With HISS+SOC, we obtain for YZr4TiGe4 (No. 83) a volume of 19.4 Å³ per atom.
With r2SCAN, we obtain for NbV3O10 (No. 1) a volume of 12.6 Å³ per atom.
Calculations on EuTl2Sn (No. 63) with r2SCAN yield a volume of 28.4 Å³ per atom.
With r2SCAN+rVV10, we obtain for Rb2SnP2 (No. 72) a volume of 33.5 Å³ per atom.
Calculations on Ca2In (No. 62) ((001) biaxial strain, ε = +1%) with optB88-vdW yield a volume of 31.9 Å³ per atom. In experiments on unstrained Ca2In (Pnma), the volume is 32.53 Å³/atom (diffraction).
Calculations on Mo5NiP2 (P-4) with r2SCAN+rVV10 yield a volume of 13.8 Å³ per atom.
With r2SCAN+rVV10, we obtain for Rb3PaPu2S6 (No. 12) a volume of 28.4 Å³ per atom.
Calculations on KRbMg2Ag2Te4 (C222) with SevenNet-l3i5+D3(BJ) (machine-learned potential) yield a volume of 30.2 Å³ per atom.
Calculations on L10 ZnPt with MS-PBEl yield a volume of 14.0 Å³ per atom. Experiment gives it a volume of 14.40 Å³/atom (diffraction).
With MACE-MPA-0 (machine-learned potential), we obtain for Ti4Ru2Fe4Ir2Zn3Ga (Fmm2) a volume of 13.6 Å³ per atom.
Calculations on rhombohedral Ni3S2 with revPBE yield a volume of 13.8 Å³ per atom. Experiment gives it a volume of 13.50 Å³/atom (diffraction).
With r2SCAN, we obtain for Ga8BiAs6N (No. 216) a volume of 22.2 Å³ per atom.
With HSEsol, we obtain for Ba3Sr3Ir3Al2Ga (No. 8) (uniaxial strain ε = -1.6% along [010]) a volume of 33.9 Å³ per atom.
With r2SCAN, we obtain for VCu5Al2 (No. 123) a volume of 12.6 Å³ per atom.
Calculations on KBeGaCl4 (No. 11) with r2SCAN+rVV10 yield a volume of 24.6 Å³ per atom.
Calculations on Sr5IrSnN2 (No. 123) with r2SCAN+rVV10 yield a volume of 27.6 Å³ per atom.